Calculated properties

HSE06 gives SrCaYBiO6 (P-1, triclinic) a calculated smallest valence-to-conduction band separation at the same k-point of 4.00 eV, a calculated band gap with SOC of 3.85 eV and a calculated SOC-corrected minimum direct gap of 4.03 eV. HSE06 predicts that YScCr2O8 (F222, orthorhombic) has a calculated smallest valence-to-conduction band separation at the same k-point of 2.18 eV. r2SCAN+U+rVV10 gives VF3·3H2O (R3m, rhombohedral) a calculated smallest valence-to-conduction band separation at the same k-point of 2.18 eV. HSE06 predicts that KBa2P5O15 (Pc, monoclinic) has a calculated smallest valence-to-conduction band separation at the same k-point of 7.19 eV and a calculated band gap with SOC of 7.14 eV. HSE06 predicts that Li3TbDy2S6 (C2/m, monoclinic) (remark: 4f levels left out) has a calculated smallest valence-to-conduction band separation at the same k-point of 3.36 eV. r2SCAN+rVV10 gives Y2SiBr2 (P-3m1, trigonal) a calculated smallest valence-to-conduction band separation at the same k-point of 0.57 eV. HSE06 gives ordered W0.5Mo0.5Se2 (P-6m2, hexagonal) a calculated smallest valence-to-conduction band separation at the same k-point of 1.68 eV. In experiments on W0.5Mo0.5Se2 (alloy, P63/mmc), the smallest direct gap is 1.56 eV (optical absorption at room temperature). r2SCAN0 gives LaPO4 (P21/c) (on the r2SCAN structure) a calculated smallest valence-to-conduction band separation at the same k-point of 8.80 eV. Measurements on it find a band gap of 8.7 eV. HSE06 predicts that Sc2MoO4(TeO3)2 (P21/c, monoclinic) has a calculated smallest valence-to-conduction band separation at the same k-point of 4.17 eV and a calculated band gap with SOC of 4.12 eV. HSE06+D3 gives Cu3PS4 (Pmn21, orthorhombic) a calculated smallest valence-to-conduction band separation at the same k-point of 2.66 eV. mBJ predicts that marcasite-type RuP2 (using the r²SCAN-relaxed structure) has a calculated smallest valence-to-conduction band separation at the same k-point of 1.21 eV. HSE06 predicts that Ba2Co(OH)6 (P21/c, monoclinic) has a calculated smallest valence-to-conduction band separation at the same k-point of 4.76 eV. r2SCAN+rVV10 gives RbMgAuS2 (Cmme, orthorhombic) a calculated smallest valence-to-conduction band separation at the same k-point of 2.45 eV and a calculated band gap with SOC of 2.23 eV. HSE06 gives SrPd2F8 (C2/m) a calculated smallest valence-to-conduction band separation at the same k-point of 3.27 eV. HSE06+D3 gives ZrP2O6F2 (P-3m1) a calculated smallest valence-to-conduction band separation at the same k-point of 6.09 eV, a calculated band gap with SOC of 6.09 eV, a ρ of 3.17 g/cm3 and a formation energy with respect to competing phases of -34 meV per atom. HSE06 predicts that Sc4Zr3O12 (P-1, triclinic) has a calculated smallest valence-to-conduction band separation at the same k-point of 5.87 eV and a calculated band gap with SOC of 5.82 eV. HSE06 predicts that AgPd(BF4)2 (C2/m, monoclinic) has a calculated smallest valence-to-conduction band separation at the same k-point of 3.40 eV. HSE06 gives Gd6PoO12 (R-3) a calculated smallest valence-to-conduction band separation at the same k-point of 2.73 eV and a calculated band gap with SOC of 2.59 eV. HSE06 gives Be2B2O5 (Cmc21, orthorhombic) a calculated smallest valence-to-conduction band separation at the same k-point of 9.73 eV. r2SCAN gives K3Cu2Cl9 (P-3m1) a calculated smallest valence-to-conduction band separation at the same k-point of 0.35 eV. HSE06 predicts that K2Hg(SeO3)2 (R-3m) has a calculated smallest valence-to-conduction band separation at the same k-point of 3.79 eV, a calculated band gap with SOC of 3.64 eV and a calculated SOC-corrected minimum direct gap of 3.74 eV. r2SCAN+U+rVV10 predicts that Mn4(C2O4)(PO4)2·2H2O (P21/c) has a calculated smallest valence-to-conduction band separation at the same k-point of 2.50 eV. HSE06 gives Rb4Mg3F10 (I4/mmm, tetragonal) a calculated smallest valence-to-conduction band separation at the same k-point of 9.02 eV and a calculated band gap with SOC of 8.89 eV. HSE06 predicts that C26H24CuN6O6 (P-1, triclinic) has a calculated smallest valence-to-conduction band separation at the same k-point of 3.77 eV. HSE06 gives Rb3Pm2ScTe6 (C2/m) (remark: 4f levels left out) a calculated smallest valence-to-conduction band separation at the same k-point of 2.44 eV. HSE06 gives IrPCl2 (P3m1, trigonal) a calculated smallest valence-to-conduction band separation at the same k-point of 3.74 eV, a calculated band gap with SOC of 3.09 eV and a calculated SOC-corrected minimum direct gap of 3.30 eV. HSE06 predicts that Na2ZrPoO6 (R-3, rhombohedral) has a calculated smallest valence-to-conduction band separation at the same k-point of 2.89 eV, a calculated band gap with SOC of 2.69 eV and a calculated SOC-corrected minimum direct gap of 2.93 eV. HSE06, corrected for spin-orbit coupling gives Ba2BiInS5 (Cmc21, orthorhombic) a calculated smallest valence-to-conduction band separation at the same k-point of 2.50 eV. HSE06 gives Na3MnIn3Cl8 (R-3m, rhombohedral) a calculated smallest valence-to-conduction band separation at the same k-point of 3.08 eV. HSE06 gives ordered Sn0.1Ge0.5Si0.4 (I-4, tetragonal) a calculated smallest valence-to-conduction band separation at the same k-point of 1.77 eV, a ρ of 4.36 g/cm3 and a formation energy with respect to competing phases of 36 meV per atom. r2SCAN+U gives CsMnPuCl6 (P312, trigonal) a calculated smallest valence-to-conduction band separation at the same k-point of 2.00 eV and a calculated band gap with SOC of 1.85 eV. r2SCANh gives Ca4MgS5 (I4/mmm, tetragonal) a calculated smallest valence-to-conduction band separation at the same k-point of 3.41 eV, a ρ of 2.59 g/cm3 and a formation energy with respect to competing phases of 36 meV per atom.